LaCu$_{2}$Sb$_{2}$O$_{4}$Te$_{2}$ (I4/mmm) by r2SCAN+rVV10 → principal component of the electric field gradient at the oxygen site 9.15 ×10²¹ V/m², asymmetry parameter of the electric field gradient at O 0.77, absolute value of the nuclear quadrupole coupling constant of oxygen 5.66 MHz, highest O NQR frequency 1.56 MHz, principal component of the electric field gradient at the tellurium site -6.07 ×10²¹ V/m², asymmetry parameter of the electric field gradient at Te 0.00
CaNbSi$_{2}$O$_{7}$ (C2) by DFT (r2SCAN) → hole effective mass at 7° from the normal to the ab plane 9.6 m_e, m$_{h}$* along b 33 m_e
MgSnP$_{2}$O$_{8}$ (C2/m), Pb$_{\mathrm{Sn}}$, 1 out of 4 by DFT (r2SCAN) → lattice parameter a 7.944 angstrom, lattice parameter b 5.282 angstrom, c-axis length 6.587 angstrom, average nearest-neighbor distance at the 6-coordinate dopant site 2.164 angstrom, relative change in volume per atom 1.118 %
Na$_{2}$SnF$_{6}$ (P-31m), O$_{\mathrm{F}}$, 1 out of 36 by hybrid DFT (HSE06) → substitution energy 3.73 eV
Sc$_{2}$MgZn$_{8}$ (Immm) by DFT (r2SCAN) → Sc 3d partial density of states at the Fermi level per eV per Sc atom 0.98, Zn 3d partial density of states at the Fermi level per eV per Zn atom 0.010
V$_{3}$Cr$_{3}$Sb$_{2}$ (R32), under 10 GPa pressure by DFT (r2SCAN) → relative volume change -4.298 %
CaCu2S2 (P-3m1), Cu on Ca's site by r2SCAN with HSE06 band edges → (0/-) charge transition level above the VBM 0.07 eV, (0/-) charge transition level below the CBM 2.35 eV
MgBeSe$_{2}$ (I-42d), H$_{\mathrm{i}}$, growth conditions giving the lowest defect formation energy by r2SCAN with HSE06 band edges → formation energy with the Fermi level at midgap 2.01 eV
AgPSe$_{3}$F$_{6}$ (C2/m) by r2SCAN+rVV10 shifted to the HSE06 gap → direct-transition absorption onset at α = 1 × 10⁴ cm⁻¹ 3.10 eV, theoretical offset of the absorption onset above the band gap 0.25 eV, direct-transition absorption onset at α = 10 × 10⁴ cm⁻¹ 3.38 eV, direct-transition absorption coefficient α(589 nm) 0.00 per μm, theoretical maximum power conversion efficiency of a 0.5 μm thick solar cell from direct absorption 3.6 %
NaLi$_{6}$TaO$_{6}$ (R-3m) by hybrid DFT (HSE06) → theoretical bandgap 5.50 eV
Ni$_{3}$AgCu$_{2}$ (P3m1) by DFT (r2SCAN) → total magnetic moment per atom 0.28 μ_B/atom
MnB2 (P6/mmm) by optB88-vdW → ΔE$_{f}$ -0.28 eV atom⁻¹; vs measured: formation enthalpy -63.3 kJ/mol (298 K, solution calorimetry)
NpO2F2 (R-3m), (0001) surface, ending in O over NpF2 by r2SCAN+rVV10 → cleavage energy 13.1 meV/Å^2, average surface stress (f$_{xx}$ + f$_{yy}$)/2 (positive in tension) 0.1 N/m
LaFe$_{6}$Si$_{6}$ (P6/mmm) by DFT (r2SCAN) → absorption cross section per unit volume of a small sphere in water from 400 to 700 nm 12 μm²/μm³, absorption cross section per unit volume of a small sphere in water from 700 to 1350 nm 5.0 μm²/μm³
ordered Nb$_{2}$CSi$_{0.5}$Sn$_{0.5}$ (P-6m2), neutral Si$_{\mathrm{C}}$, periodic cell with 32 atoms by DFT (PBEsol) → DOS within ~0.4 eV of E$_{F}$ 0.472 states/eV per atom
Ca$_{4}$Mg$_{4}$Fe$_{3}$H$_{22}$ (P-43m) by DFT (r2SCAN) → shortest Fe–H bond length 1.57 angstrom, shortest Mg–H bond length 1.84 angstrom, shortest Ca–H bond length 2.35 angstrom
rutile SnO$_{2}$, He$_{\mathrm{i}}$ diffusion, neutral charge state by DFT (r2SCAN) → migration barrier E$_{m}$ in the [0 0 1] direction 0.12 eV, upper-bound estimate of the three-dimensional migration energy barrier 1.40 eV
Zr$_{5}$Sb$_{3}$O(10-12) surface (P6$_{3}$/mcm) by DFT (PBEsol) → surface energy σ 1.24 J/m^2
Co$_{2}$TiSn (P6$_{3}$/mmc) by DFT (r2SCAN) → theoretical SOC-corrected band gap 0.00 eV
AgCuIn$_{2}$S$_{4}$ (C2) by DFT (PBEsol) → V/N 22.3 Å^3/atom
2H-AgFeO2 (P63/mmc) by HSE06, on the structure from r2SCAN+U → electronic contribution to the relative permittivity at the HSE06 level 6.12
C$_{14}$H$_{20}$AgF$_{12}$N$_{2}$O$_{2}$ (P2/c) by LDA+U → V/N 8.6 Å^3/atom
Ce1 Ge2 K2 O6 (#12) by r2SCAN+U → energy above the hull (EAH) 25 meV atom⁻¹, volumetric mass density 4.21 g/cm^3
Na$_{4}$Ca$_{4}$Mn$_{8}$Sn$_{3}$Sb$_{5}$ (P4mm) by r2SCAN, from the elastic constants → longitudinal sound velocity v$_{l}$ (polycrystalline average) 3.97 km/s, polycrystalline shear wave velocity v$_{s}$ 2.33 km/s, θ$_{D}$ from the elastic constants C$_{ij}$ 262 K